Calculated properties

Ba3Mg2Sb2Te2 (R-3m) was studied in HSE06, where its volume equals 37.3 Å3/atom.
NbCl2F2 (Immm) was studied in r²SCAN+rVV10, where its volume equals 18.9 Å3/atom.
Within GGA-PBEsol, fcc Sr is found to have a volume of 51.9 Å3/atom. When Sr (Fm-3m) is measured, the volume is 56.32 Å³/atom (diffraction).
Sr2IrTaO6 (C2/m) was studied in r²SCAN, where its volume equals 12.6 Å3/atom.
Within LDA, half-Heusler MgNiBi (F-43m) is found to have a volume of 18.9 Å3/atom.
Within r²SCAN, Rb3TlPb4O6 (R3) is found to have a volume of 23.9 Å3/atom.
Within GFN1-xTB (tight binding), NbWMo2S8 (Pmm2) (under 1.5 GPa) is found to have a volume of 16.7 Å3/atom.
Within r²SCAN+D4, PtIr2(NH3)10Cl10 (C2/m) is found to have a volume of 10.9 Å3/atom. Measurements on PtIr2(NH3)10Cl10 (C2/m) find a volume of 11.07 Å³/atom (294 K, diffraction).
NaNCO (R3m) was studied in GGA-PBE, where its volume equals 14.9 Å3/atom. Experimentally, it has a volume of 13.93 Å³/atom (diffraction).
Within r²SCAN, Ga2SiO5 (P-1) is found to have a volume of 10.0 Å3/atom.
Within GGA-PBEsol, K2PdC2 (P-3m1) (+1.5% [0001] uniaxial strain) is found to have a volume of 23.7 Å3/atom.
Nb2Pt3InSn2 (Imm2) was studied in r²SCAN, where its volume equals 22.7 Å3/atom.
TiMnIrPt (F-43m) was studied in r²SCAN+rVV10, where its volume equals 14.8 Å3/atom.
FrRbHfF6 (P6_3mc) was studied in r²SCAN, where its volume equals 20.0 Å3/atom.
Mg2Be2P2S (R-3m) was studied in r²SCAN, where its volume equals 15.2 Å3/atom.
B1 CaSe (under 1.5 GPa) was studied in MACE-MPA-0 (machine-learned potential), where its volume equals 25.9 Å3/atom.